DFT-r2SCAN run on Hf5PtZn4 [P4/mmm] finished: energy above the hull (EAH) = 55 meV per atom, cohesive energy (E_coh) = 4.72 eV per atom, D(EF) = 0.50 per eV per atom, unenhanced Sommerfeld coefficient γ = 11.9 mJ/(mol K²), theoretical density = 12.61 g/cc, formation energy E_f calculated with spin–orbit coupling (SOC) = -0.386 eV per atom
DFT-r2SCAN run on Zr6NiP2 [P-62m] finished: energy above the hull (EAH) = 43 meV per atom, cohesive energy (E_coh) = 5.94 eV per atom, D(EF) = 0.73 per eV per atom, unenhanced Sommerfeld coefficient γ = 15.48 mJ/(mol K²), theoretical density = 6.60 g/cc
r2SCAN+rVV10 run on MnGeSe3 [P2_1/m] finished: vibrational entropy at 50 K = 25.0 J/(mol K), vibrational entropy at 100 K = 71.5 J/(mol K), vibrational entropy at 200 K = 142.5 J/(mol K), vibrational entropy at 298 K = 189.0 J/(mol K), vibrational entropy at 600 K = 274.0 J/(mol K), vibrational entropy at 1000 K = 337.0 J/(mol K)
PBEsol+DMFT run on NbCu [P4/mmm] finished: Sommerfeld parameter γ = 4.408 mJ/(mol K²)
DFT-r2SCAN run on CaAg4Al4 [I4/m] finished: energy above the hull (EAH) = 88 meV per atom, cohesive energy (E_coh) = 3.24 eV per atom, D(EF) = 0.18 per eV per atom, unenhanced Sommerfeld coefficient γ = 3.78 mJ/(mol K²), theoretical density = 5.18 g/cc
DFT-r2SCAN run on Ce2Rh3Ge5 [Ibam] finished: energy above the hull (EAH) = 0.0 meV per atom, cohesive energy (E_coh) = 5.23 eV per atom, D(EF) = 0.69 per eV per atom, unenhanced Sommerfeld coefficient γ = 16.2 mJ/(mol K²), theoretical density = 8.59 g/cc; vs experiment: Sommerfeld coefficient 206 mJ/(mol K²) (in the antiferromagnetic state, from 1.8 to 4.0 K, from the heat capacity, on a polycrystal)
DFT-r2SCAN run on Cu3Al-based alloy with site fractions of 9/18 Pd on the Cu sublattice and 1/6 Pb on the Al sublattice (remark: it fails the test of stability) finished: (V_compound − V_elements)/V_elements = -5.56 %, ΔfH = -0.4385 eV/atom, energy above the convex hull of competing phases = 0.0588 eV/atom
PBEsol+DMFT run on Nb3N2 [R-3c] finished: Sommerfeld parameter γ = 6.765 mJ/(mol K²)
DFT-r2SCAN run on La2Au2Zn [P4/mbm] finished: energy above the hull (EAH) = 84 meV per atom, cohesive energy (E_coh) = 3.95 eV per atom, D(EF) = 0.81 per eV per atom, unenhanced Sommerfeld coefficient γ = 9.55 mJ/(mol K²), theoretical density = 9.47 g/cc, formation energy E_f calculated with spin–orbit coupling (SOC) = -0.732 eV per atom
DFT-r2SCAN run on CaO2 [Pna2_1] finished: Cv(50 K) = 5.4 J/(mol K), Cv(100 K) = 24.6 J/(mol K), Cv(200 K) = 49.5 J/(mol K), Cv(298 K) = 59.7 J/(mol K), Cv(600 K) = 69.9 J/(mol K), Cv(1000 K) = 72.9 J/(mol K)
DFT-r2SCAN run on Ni8InSn2 [Immm] finished: energy above the hull (EAH) = 90 meV per atom, cohesive energy (E_coh) = 4.24 eV per atom, D(EF) = 0.72 per eV per atom, unenhanced Sommerfeld coefficient γ = 18.7 mJ/(mol K²), theoretical density = 9.25 g/cc, formation energy E_f calculated with spin–orbit coupling (SOC) = -0.048 eV per atom
DFT-r2SCAN run on YHfGe4 [Amm2] finished: energy above the hull (EAH) = 1 meV per atom, cohesive energy (E_coh) = 4.92 eV per atom, D(EF) = 0.25 per eV per atom, unenhanced Sommerfeld coefficient γ = 3.54 mJ/(mol K²), theoretical density = 7.91 g/cc, formation energy E_f calculated with spin–orbit coupling (SOC) = -0.582 eV per atom
DFT-r2SCAN run on SnP3 [R-3m] finished: vibrational entropy at 50 K = 11.2 J/(mol K), vibrational entropy at 100 K = 36.0 J/(mol K), vibrational entropy at 200 K = 80.4 J/(mol K), vibrational entropy at 298 K = 114.0 J/(mol K), vibrational entropy at 600 K = 179.2 J/(mol K), vibrational entropy at 1000 K = 229.2 J/(mol K)
DFT-r2SCAN run on Cu2ZnO3 [Pmmn] finished: Cv(50 K) = 22.2 J/(mol K), Cv(100 K) = 55.8 J/(mol K), Cv(200 K) = 100.8 J/(mol K), Cv(298 K) = 122.4 J/(mol K), Cv(600 K) = 141.6 J/(mol K), Cv(1000 K) = 147.0 J/(mol K)
r2SCAN+rVV10 run on CrZr3Se8 [R-3m] finished: energy above the hull (EAH) = 72 meV per atom, cohesive energy (E_coh) = 4.90 eV per atom, D(EF) = 0.37 per eV per atom, unenhanced Sommerfeld coefficient γ = 10.4 mJ/(mol K²), theoretical density = 5.31 g/cc
DFT-r2SCAN run on Pd2Se3 [C2/m] finished: energy above the hull (EAH) = 74 meV per atom, cohesive energy (E_coh) = 3.43 eV per atom, D(EF) = 0.55 per eV per atom, unenhanced Sommerfeld coefficient γ = 6.50 mJ/(mol K²), theoretical density = 6.91 g/cc